Calculated properties

MnCoNiGa (F-43m) by r²SCAN → reflectance at 450 nm 36 %, reflectance at 550 nm 52 %, reflectance at 633 nm 52 %, reflectance at 650 nm 50 %
Sc2MgCoC (#123) by r²SCAN → PDOS(E_F) of scandium 3d orbitals per eV per atom of Sc 0.59, PDOS(E_F) of cobalt 3d orbitals per eV per atom of Co 0.44, PDOS(E_F) of carbon 2p orbitals per eV per atom of C 0.099
Ni2FeTaO6 (R3) by HSE → calculated band gap 3.61 eV
C8H10N4NiO6S2 (P-1) by r2SCAN+rVV10 → mean net atomic charge of Ni from Bader analysis 1.28 e, mean net atomic charge of C from Bader analysis 0.84 e, mean net atomic charge of O from Bader analysis -1.26 e, mean net atomic charge of N from Bader analysis -1.36 e, mean net atomic charge of H from Bader analysis 0.50 e, mean net atomic charge of S from Bader analysis 0.01 e
HgCd2Te2Se (#36), n-type carriers by r2SCAN + SOC (remark: The undoped crystal's own electrons and holes change the coefficient by 10 μV/K or more up to 10¹⁸ per cm³ at 900 K, and the second set's often at heavier doping and lower temperature too. Those values hang on the gap, and on giving electrons and holes the same relaxation time. r2SCAN usually makes a gap too narrow. HSE06 gives these bands a gap of 0.78 eV) → Seebeck coefficient at 600 K and a carrier concentration of 1e+18 cm⁻³ -232 uV/K, Seebeck coefficient at 600 K and a carrier concentration of 1e+19 cm⁻³ -94 uV/K
Ta7P4 (C2/m) by r²SCAN → DOS at the Fermi level 0.48 per eV per atom
C6H8N4O4 (#9) by r2SCAN+rVV10 shifted to the HSE06 gap → n (λ = 589 nm, E at 37° to c) 1.61, refractive index along the b axis at 589 nm 1.82, RI at 589 nm (vibration direction 32° from a) 1.90
PN (#29), no spin by r2SCAN+rVV10 → heat of formation -0.08 eV per atom
RbHI2 (I4/mcm) by PBEsol+D3(BJ) → lowest zone-centre optic mode frequency (negative when imaginary) 17.05 cm-1
La3MgPt8 (#160) by r²SCAN → σ_abs/V for a small spherical nanoparticle in water at λ = 400–700 nm 14 μm²/μm³, σ_abs/V for a small spherical nanoparticle in water at λ = 700–1350 nm 4.9 μm²/μm³
R-3m PtCoO2(0001) on I41/amd TiO2(101) by r2SCAN+rVV10 (remark: this method failed a lab check: work of separation) → work of separation 2.46 J m⁻²
Ba3Sc(CO3)F7 (#63), antisite F on the O sublattice (F_O), site 8g at 0.1 0.59 0.25 by r2SCAN with HSE06 band edges (remark: further charges may be stable) → zero-phonon energy for hole capture at a centre of charge -1 3.59 eV, Franck–Condon relaxation energy on hole trapping by the -1 charge state 2.60 eV, average phonon energy ⟨ħω⟩ for hole trapping at a defect of charge -1 63 meV, classical barrier for nonradiative hole capture in charge state -1 0.09 eV
Sc6Co5Ru (#71) by r²SCAN → DOS at the Fermi level 0.26 per eV per atom
AuSn2In (I4/mmm) by GGA-PBEsol (remark: doubtful) → ⟨v_F⟩ 11.03 10⁵ m/s
Eu4Ge4O11 (#35) by r²SCAN → number of electrons in occupied 4p states per Ge atom 1.1, centroid of the occupied Ge 4p PDOS (E_F = 0) -6.66 eV, number of electrons in occupied 2p states per O atom 4.9, centroid of the occupied O 2p PDOS (E_F = 0) -5.04 eV
α-ZnP2, -0.75% uniaxial strain along [001] by HISS → calculated band gap 2.46 eV [observed: unstrained ZnP2 (P41212): band gap 2.21 eV (optical spectra)]